compound & space group & case & theory & result & lab value \\
\hline
Hg$_{2}$GeSe$_{4}$ & I$\bar{4}$, tetragonal & Li$_\text{Hg}$ (site 2 of 2), site fraction 1/10 & r²SCAN & lattice constant a 5.739 Å; lattice constant c 11.41 Å; mean distance from the doped site to its 4 nearest neighbours 2.572 Å; change in volume per atom -1.335 % & - \\
CrMnAs2 & Pmn21 & - & PBEsol & lattice constant a 3.244 Å; lattice constant b 5.562 Å; lattice constant c 6.110 Å; density 7.736 g/cm³; mean distance to the nearest neighbour 2.358 Å; shortest distance from Cr to its first shell of neighbours 2.357 Å & - \\
C$_{7}$H$_{3}$ClN$_{2}$O$_{2}$ & P$\bar{1}$, triclinic & at a pressure of 3 GPa & r2SCAN+D3(BJ) & lattice constant a 6.811 Å; lattice constant b 6.869 Å; lattice constant c 7.482 Å; density 1.934 g/cm³; mean distance to the nearest neighbour 1.220 Å; shortest distance from H to its first shell of neighbours 1.077 Å & C7H3ClN2O2 (P-1): a = 7.226, b = 7.761, c = 7.797 Å (single crystal, 294 K, single-crystal X-ray diffraction, on the paper's own axes) \\
4H-Ge & P63/mmc & +1.2% biaxial strain in the (11-20) plane & r²SCAN & lattice constant a 4.035 Å; lattice constant c 13.30 Å; density 5.188 g/cm³; mean distance to the nearest neighbour 2.463 Å; shortest distance from Ge to its first shell of neighbours 2.463 Å; longest distance from Ge to its first shell of neighbours 2.498 Å & unstrained Ge (4-layer polytype, P63/mmc): a = 3.99, c = 13.107 Å (powder X-ray diffraction refinement); unstrained Ge (diamond cubic, Fd-3m): density 5.323 g/cm³ (293 K) \\